monoclinic ordered CuAlSe1.5S0.5 (C2), V_Cu defect, Δμ at the growth limit of lowest defect ΔHf by r²SCAN with HSE06 band edges -> formation energy with Fermi level at valence band top (charge 0) 0.64 eV, formation energy with Fermi level at valence band top (charge -1) 0.76 eV
triclinic NaC3H2O3N3·H2O (P-1), holes by r²SCAN+SOC (remark: The holes are so heavy that they may hop rather than move in bands, which the calculation assumes) -> Seebeck coefficient at 300 K (doping 1e+18 per cm³) 783 μV/K, Seebeck coefficient at 300 K (doping 1e+19 per cm³) 584 μV/K, Seebeck coefficient at 300 K (doping 1e+20 per cm³) 386 μV/K, Seebeck coefficient at 300 K (doping 1e+21 per cm³) 188 μV/K
C36 Fe2Zr by r²SCAN -> net moment 1.2 μB per atom [lab value: Fe2Zr (Fd-3m): saturation moment per atom 1.153 μB (single crystal, 4.2 K, saturation magnetization)]
RbY2AgSe4 (Cmcm) by r²SCAN+rVV10 shifted to the HSE06 gap -> refractive index at long wavelengths 2.48, electronic permittivity 6.14, refractive index at 589 nm 2.68, birefringence at long wavelengths 0.070, birefringence at 589 nm 0.098, onset of direct absorption at 1 per μm 2.38 eV